{"formula": "rhombohedral Y₂CBr₂", "sg": "R3̄m", "xc": "r2SCAN+rVV10", "formation energy [eV/atom]": -1.6}
{"formula": "tetragonal SnInAu₂La", "sg": "P4/nmm", "xc": "r2SCAN meta-GGA", "formation energy [eV/atom]": -0.7}
{"formula": "tetragonal GaAg₂Ca₃", "sg": "P4/mmm", "xc": "OFR2", "remark": "doubtful: it includes the strain energy of another functional's geometry", "formation energy [eV/atom]": -0.3}
{"formula": "VPdB", "sg": "Cmcm", "xc": "r2SCAN meta-GGA", "formation energy [eV/atom]": -0.6}
{"formula": "ScCo6Ge6", "sg": "P-62m", "xc": "r2SCAN meta-GGA", "formation energy [eV/atom]": -0.2}
{"formula": "A15 AlV₃", "xc": "r2SCAN meta-GGA", "remark": "doubtful", "formation energy [eV/atom]": -0.2}
{"formula": "triclinic CoMn₂Fe₃P₆O₂₄", "sg": "P1", "xc": "r2SCAN+U", "formation energy [eV/atom]": -2.1}
{"formula": "monoclinic Pu₂TlRb₃Se₆", "sg": "C2/m", "xc": "r2SCAN+rVV10", "formation energy [eV/atom]": -1.5}
{"formula": "rhombohedral PmKO₂", "sg": "R3̄m", "xc": "r2SCAN meta-GGA", "formation energy [eV/atom]": -2.9}
{"formula": "orthorhombic ordered Ge₀.₅Si₀.₅O₂", "sg": "C222₁", "xc": "SCAN", "remark": "doubtful: it includes the strain energy of another functional's geometry", "formation energy [eV/atom]": -2.4}
{"formula": "K2AgF5", "sg": "C2/c", "xc": "r2SCAN meta-GGA", "formation energy [eV/atom]": -2.2}
{"formula": "tetragonal V₄K₃CsN₈", "sg": "P4̄m2", "xc": "r2SCAN meta-GGA", "formation energy [eV/atom]": -1.0}
{"formula": "claudetite I (arsenic trioxide)", "xc": "revTPSS", "formation energy [eV/atom]": -1.2, "measured": "formation enthalpy = -654.8 kJ/mol (monoclinic (claudetite), 298 K)"}
{"formula": "orthorhombic copper metasilicate (CuSiO₃)", "sg": "Pmma", "xc": "HSE06 hybrid DFT", "formation energy [eV/atom]": -2.0}
{"formula": "orthorhombic CdCs₂S₂", "sg": "Ibam", "xc": "DFT-LDA", "formation energy [eV/atom]": -1.1}
{"formula": "monoclinic TeSe₂", "sg": "P2₁", "xc": "PET-OMat-S (machine-learned potential)", "remark": "doubtful: it includes the strain energy of another functional's geometry", "formation energy [eV/atom]": 0.0}
{"formula": "tetragonal Ni₃Y₂P₄", "sg": "P4̄m2", "xc": "r2SCAN meta-GGA", "formation energy [eV/atom]": -1.1}
{"formula": "Co2MnGe", "sg": "Fm-3m", "xc": "BLYP", "formation energy [eV/atom]": -0.1, "measured": "formation enthalpy = -126.4 kJ/mol (powder, 298 K, high-temperature direct synthesis calorimetry)"}
{"formula": "tetragonal AlHg₂CuS₄", "sg": "I4̄2m", "xc": "r2SCAN meta-GGA", "formation energy [eV/atom]": -0.6}
{"formula": "cubic AlNi₄W", "sg": "F4̄3m", "xc": "vdW-DF-cx", "formation energy [eV/atom]": -0.1}
{"formula": "trigonal Sn₂TiS₄Se₂", "sg": "P3̄m1", "xc": "HSE06 hybrid DFT", "remark": "doubtful: it includes the strain energy of another functional's geometry", "formation energy [eV/atom]": -0.7}
{"formula": "demicheleite-(Cl) (BiSCl)", "sg": "Pnma", "xc": "revPBE", "remark": "it relaxed far from the starting structure", "formation energy [eV/atom]": -0.6, "measured": "formation enthalpy = -208 kJ/mol (at 298 K, from decomposition pressures)"}
{"formula": "TaCrIr10", "sg": "C2/m", "xc": "r2SCAN+rVV10", "formation energy [eV/atom]": -0.3}
{"formula": "rhombohedral In₃Cu₈Mg", "sg": "R3m", "xc": "r2SCAN meta-GGA", "formation energy [eV/atom]": -0.1}
{"formula": "tetragonal AlTc₃Mo₄W₆", "sg": "P4/mmm", "xc": "GGA-PBEsol", "formation energy [eV/atom]": -0.1}
{"formula": "trigonal ZrSc₂N₃", "sg": "P3̄m1", "xc": "r2SCAN meta-GGA", "formation energy [eV/atom]": -2.1}
{"formula": "rhombohedral MnBaNa₂F₆", "sg": "R3", "xc": "r2SCAN+U", "formation energy [eV/atom]": -3.3}
{"formula": "orthorhombic GaCaP", "sg": "Pnma", "xc": "r2SCAN meta-GGA", "formation energy [eV/atom]": -0.9}
{"formula": "Cu8TlAl27As18Se18", "sg": "Pm", "case": "no spin", "xc": "r2SCANh", "formation energy [eV/atom]": -0.7}
{"formula": "orthorhombic Pt₃Ti₂", "sg": "Cmcm", "xc": "GGA-PBEsol", "formation energy [eV/atom]": -0.9}
{"formula": "monoclinic Sr₃PN", "sg": "Cm", "xc": "optPBE-vdW", "formation energy [eV/atom]": -0.8}
{"formula": "tetragonal Ga₂NP", "sg": "P4̄m2", "xc": "GGA-PBEsol", "formation energy [eV/atom]": -0.3}